compound, space group, case, method, remark, result, experimental value
AgNbS3, P21/m, -, r2SCAN+rVV10, doubtful: it includes the strain energy of another functional's geometry, energy of formation -0.8 eV/atom, -
C9H10BrNO4S, P-1, -, r2SCAN+rVV10, -, energy above hull 276 meV/atom; cohesive energy 4.68 eV/atom; density 1.88 g/cm³, -
Pr4CuBr5, C2/m, -, r2SCAN+rVV10, -, nearest neighbours (Pr–Cu) 2.82 Å; nearest neighbours (Pr–Br) 3.02 Å, -
hexagonal epsilon-NbN, -, -, r2SCAN, -, volume 11 Å³/atom, NbN (Fm-3m): volume = 10.57 Å³/atom (diffraction)
SrCaNI, P63mc, -, BEEF-vdW, -, volume 26 Å³/atom, -
GeOSe, C2, -, r2SCAN+rVV10, -, quadrupole coupling size (O) 7.29 MHz; highest NQR line (O) 2.10 MHz; field gradient Vzz (Se) -44.1 ×10²¹ V/m²; field gradient's asymmetry (Se) 0.40, -
arsenopyrite-type RhP2, -, 300 K, r2SCAN, -, lattice thermal conductivity (a) 41 W/(m K); lattice thermal conductivity (b) 46 W/(m K); lattice thermal conductivity (c) 45 W/(m K), -
AlSiSb, P-3m1, -, PBEsol, -, volume 26 Å³/atom, -